HSE06 predicts that the (010) face of sinoite (Si$_2$ON$_2$) (terminated by 2 N over 2 Si, from the bulk band edges) has a surface electron affinity (EA) of 1.23 eV.
r²SCAN gives the rhombohedral Al6 Ge5 (0001) surface [R-3c] (terminated by Ge over 3 Al, from the bulk band edges) a surface electron affinity (EA) of 4.38 eV.
r²SCAN gives the tetragonal Pd2 S4 U1 (101) surface [I4$_1$/a] (terminated by S over 3 Pd, from the bulk band edges) a surface electron affinity (EA) of 4.85 eV.
PBEsol gives the monoclinic Bi2 Mg1 O4 (010) surface [C2/m] (5.0 Å thick film) a surface electron affinity (EA) of 3.47 eV.
r²SCAN predicts that the hexagonal Ag1 As2 Cu1 Sr2 (10-12) surface [P-6m2] (terminated by AgAs over 2 Sr, from the bulk band edges) has a surface electron affinity (EA) of 2.73 eV.
HSE06 predicts that the (110) surface of Ag2InGaTe2Se2 [C2] (ending in Ag over Te, from the bulk band edges) has a surface electron affinity (EA) of 4.43 eV.
HSE06 gives the (10-17) surface of TeSe2 [R-3m] (ending in Se over Te, from the bulk band edges) a surface electron affinity (EA) of 4.96 eV.
r2SCAN+rVV10 predicts that the (0001) surface of Mo2SeS3 [P-6m2] (ending in Se over Mo, from the bulk band edges) has a surface electron affinity (EA) of 4.49 eV.
HSE06 gives the rhombohedral Ba1 Ge7 P12 (11-20) surface [R-3] (terminated by a half layer of BaGe over P, from the bulk band edges) a surface electron affinity (EA) of 3.18 eV.
r2SCAN+rVV10 predicts that the chalcopyrite InAlAs$_2$ (110) surface [I-42d] (terminated by As over InAl, from the bulk band edges) has a surface electron affinity (EA) of 4.04 eV.
r²SCAN predicts that the orthorhombic InVO$_4$ (011) surface (terminated by 2 O over 2 O and V, from the bulk band edges) has a surface electron affinity (EA) of 4.78 eV.
When Zn0.8Mg0.2O (P63mc) is measured, the surface electron affinity is 3.7 eV (film, UPS and UV-vis Tauc gap). HSE06 predicts that the orthorhombic Mg1 O5 Zn4 (010) surface [Immm] (4.3 Å thick film) has a surface electron affinity (EA) of 3.12 eV.